Calculations on MgMn2(PO4)2 in P1 with HSE06 hybrid DFT yield a largest absolute integrated magnetization in any Mn atomic sphere of 4.22 μ_B.
Calculations on Sr2YHfO6 (strontium yttrium hafnium oxide) in P21/c with HSE06 hybrid DFT yield a largest absolute integrated magnetization in any O atomic sphere of 0.24 μ_B.
Calculations on NaCeIn2Br6 (sodium cerium indium bromide) in R3 with HSE06 hybrid DFT yield a largest absolute integrated magnetization in any Ce atomic sphere of 0.99 μ_B.
Calculations on Na2TlTiBr6 (sodium thallium titanium bromide) in P1 with HSE06 hybrid DFT yield a largest absolute integrated magnetization in any Ti atomic sphere of 0.87 μ_B.
With HSE06 hybrid DFT, we obtain for NiTa2O6 (nickel tantalum oxide) in Pbcn a largest absolute integrated magnetization in any Ni atomic sphere of 1.73 μ_B. In the lab, NiTa2O6 (P42/mnm) shows an ordered moment of 1.6 μB (for Ni, 1.5 K, neutron powder diffraction).
Calculations on Sb17S27 in P1 with HSE06 hybrid DFT yield a largest absolute integrated magnetization in any S atomic sphere of 0.16 μ_B and a largest absolute integrated magnetization in any Sb atomic sphere of 0.10 μ_B.
Calculations on VSbF5 in C2/c with HSE06 hybrid DFT yield a largest absolute integrated magnetization in any V atomic sphere of 2.25 μ_B.
Calculations on MnCaP4O12 in C2/c with HSE06 hybrid DFT yield a largest absolute integrated magnetization in any Mn atomic sphere of 4.26 μ_B.
With HSE06 hybrid DFT, we obtain for RbAgSbCl6 in P312 a largest absolute integrated magnetization in any Sb atomic sphere of 0.19 μ_B and a largest absolute integrated magnetization in any Cl atomic sphere of 0.10 μ_B.
Calculations on Li2FeGaO4 in P2/m with HSE06 hybrid DFT yield a largest absolute integrated magnetization in any Fe atomic sphere of 4.04 μ_B and a largest absolute integrated magnetization in any O atomic sphere of 0.21 μ_B.
Calculations on Na4LiCoF8 (sodium lithium cobalt fluoride) in Cmmm with HSE06 hybrid DFT yield a largest absolute integrated magnetization in any Co atomic sphere of 3.20 μ_B and a largest absolute integrated magnetization in any F atomic sphere of 0.11 μ_B.
Calculations on Mg2In3TiS8 (magnesium indium titanium sulfide) in R-3m with HSE06 hybrid DFT yield a largest absolute integrated magnetization in any Ti atomic sphere of 0.82 μ_B.
With HSE06 hybrid DFT, we obtain for Ac2FeRhO6 in P21/c a largest absolute integrated magnetization in any Fe atomic sphere of 3.98 μ_B.
Calculations on Cu3Se2O6Br2 in C2/m with HSE06 hybrid DFT yield a largest absolute integrated magnetization in any Cu atomic sphere of 0.72 μ_B.
With HSE06 hybrid DFT, we obtain for TlMnFeCl5 (thallium manganese iron chloride) in P-1 a largest absolute integrated magnetization in any Mn atomic sphere of 4.47 μ_B and a largest absolute integrated magnetization in any Fe atomic sphere of 3.49 μ_B.
With HSE06 hybrid DFT, we obtain for Li6FeBr6Cl2 in I4/mmm a largest absolute integrated magnetization in any Fe atomic sphere of 3.64 μ_B.
Calculations on CeTi2O5 (cerium titanium oxide) in P-1 with HSE06 hybrid DFT yield a largest absolute integrated magnetization in any Ce atomic sphere of 0.94 μ_B and a largest absolute integrated magnetization in any Ti atomic sphere of 0.60 μ_B.
Calculations on CdNiF4 (cadmium nickel fluoride) in Cmmm with HSE06 hybrid DFT yield a largest absolute integrated magnetization in any Ni atomic sphere of 1.76 μ_B.
Calculations on CsK2ZrCl8 (cesium potassium zirconium chloride) in P2/m with HSE06 hybrid DFT yield a largest absolute integrated magnetization in any Cl atomic sphere of 0.31 μ_B.
Calculations on Tl3Pb2Br8 in C2/m with HSE06 hybrid DFT yield a largest absolute integrated magnetization in any Br atomic sphere of 0.14 μ_B and a largest absolute integrated magnetization in any Tl atomic sphere of 0.12 μ_B.
Calculations on CaVP2O7 in P-1 with HSE06 hybrid DFT yield a largest absolute integrated magnetization in any V atomic sphere of 2.31 μ_B.
Calculations on Co2MgSbO6 in R3 with HSE06 hybrid DFT yield a largest absolute integrated magnetization in any Co atomic sphere of 2.58 μ_B.
With HSE06 hybrid DFT, we obtain for V4P7O24 in P-1 a largest absolute integrated magnetization in any V atomic sphere of 1.53 μ_B.
With HSE06 hybrid DFT, we obtain for MgFe2I8 (magnesium iron iodide) in C2/m a largest absolute integrated magnetization in any Fe atomic sphere of 3.86 μ_B and a largest absolute integrated magnetization in any I atomic sphere of 0.15 μ_B.